Simulation summary

LuYSb<sub>2</sub> (No. 166)
functional: DFT (r2SCAN)
net magnetic moment: 0.0 μB/atom

Fe3N (P6322)
functional: DFT (r2SCAN)
net magnetic moment: 1.8 μB/atom
experiment: net moment = 1.5 μB/atom

RbTiO2(OH) (Pm)
functional: DFT (r2SCAN)
net magnetic moment: 0.0 μB/atom

Cs<sub>4</sub>AuSbCl<sub>10</sub> (No. 123)
functional: r2SCAN+rVV10
net magnetic moment: 0.0 μB/atom